[PBE] half-Heusler LuAuSn: net spin moment = 0.00 Bohr magnetons per atom
[PBE] fcc Pd: average DOS within approximately ±0.2 eV of the Fermi level = 2.228 states/eV per atom, avg. Fermi velocity vF = 2.756 10⁵ m/s, Hill shear modulus = 42.06 GPa, Young's modulus E in the Hill approximation = 116.5 GPa, elastic tensor component C11 = 199.9 GPa, elastic tensor component C12 = 152.7 GPa [experiment: shear modulus 43 GPa (polycrystal, coarse-grained, fully dense), Young's modulus 112 GPa (in tension), C11 222.13 GPa (single crystal, 293 K, ultrasonic), C12 176.1 GPa (0 K, low-temperature limit)]
[LDA] perovskite-type YRh₃B: mean atomic volume = 14.0 Å³/atom [experiment: volume 14.44 Å³/atom (diffraction)]
[PET-OMAD-S (machine-learned potential)] WHfN₂ in P6̄m2, #187: softest optical mode frequency at q = 0 (negative if unstable) = 122.8 cm⁻¹
[PET-OMAD-S (machine-learned potential)] CaPb₃Te₄ in Pm3̄m, #221: bulk modulus B = 42 GPa
[PBEsol] PtS in P42/mmc, at 5 GPa: mean atomic volume = 17.7 Å³/atom [experiment: PtS (P42/mmc) at ambient pressure: volume 18.36 Å³/atom (diffraction)]
[LDA (VWN)] HfNiGe in F4̄3m, #216, -3.6% (001) biaxial strain, out-of-plane dimension fixed: hole eff. mass (directional harmonic avg.) = 0.543 m0
[PBEsol] ScGaAl2N4 in P-42m, +3.6% biaxial strain in the (001) plane: a-axis length = 4.673 angstrom, cell length c = 4.337 angstrom, ρ = 3.940 g/cm^3, ⟨dNN⟩ = 1.955 angstrom, shortest Al–neighbor distance in the first coordination shell = 1.932 angstrom, d_max from Al to its first coordination shell = 1.932 angstrom
[r²SCAN+rVV10] Rh₂HgTe in P6̄m2, #187: ρ = 11.56 g/cm^3, formation energy with respect to competing phases = 108 meV/atom, atomisation energy per atom = 3.84 eV atom⁻¹, DOS at EF = 0.55 per eV per atom
[PBE+D3] AuInSe₂, sheet, two monolayers stacked with a 180° twist, gold above selenium: average DOS within approximately ±0.2 eV of the Fermi level = 0.147 states/eV per atom
[PBEsol] beta1-Cu3Al in Fm-3m, +2.4% biaxial strain in the (001) plane: softest optical mode frequency at q = 0 (negative if unstable) = 156.2 cm⁻¹
[r²SCAN+U] clinopyroxene NaFeGe₂O₆: ρ = 4.52 g/cm^3, formation energy with respect to competing phases = -13 meV/atom